DFT results

1. tantalum vanadium tungsten silicide TaVWSi6 (space group Fmm2): PBEsol+DMFT γ 6.948 mJ/(mol K²)
2. palladium telluride PdTe2 (space group P-3m1): PBEsol+DMFT γ 3.522 mJ/(mol K²); vs expt.: Sommerfeld coefficient 6 mJ/(mol K²) (from 0.4 to 3 K, from the normal state's heat capacity, on a single crystal)
3. V2MoMn intermetallic, (110)-oriented film, about 8 Å thick, with Hf for the outermost Mn: PBEsol+DMFT γ 11.424 mJ/(mol K²)
4. cobalt indium nitride Co3InN (space group Pm-3m): PBEsol+DMFT γ 35.215 mJ/(mol K²)
5. Ru2CoCuAl2 intermetallic (space group P4/mmm), (1 1 0)-oriented surface, 4.1 Å film: PBEsol+DMFT γ 34.350 mJ/(mol K²)
6. MoP2 (space group P6/mmm): PBEsol+DMFT γ 5.286 mJ/(mol K²)
7. LiVPtZn (space group F-43m): PBEsol+DMFT γ 0.356 mJ/(mol K²)
8. FeIn2 intermetallic (space group Fmmm), on the lattice of FeSn2: PBEsol+DMFT γ 56.16 mJ/(mol K²)
9. titanium aluminum oxide Ti6Al2O (space group P-3m1), at 9 GPa: PBEsol+DMFT γ 22.113 mJ/(mol K²)
10. CoSb2-type RhP2, (1 0 0)-oriented surface, 5.3 Å film: PBEsol+DMFT γ 3.570 mJ/(mol K²)
11. barium zirconium niobium oxide Ba2ZrNbO6 (space group P4/mmm): PBEsol+DMFT γ 11.28 mJ/(mol K²)
12. titanium vanadium carbide Ti2VC2 (space group C2/m), (0 0 1)-oriented surface, 5.5 Å film: PBEsol+DMFT γ 11.915 mJ/(mol K²)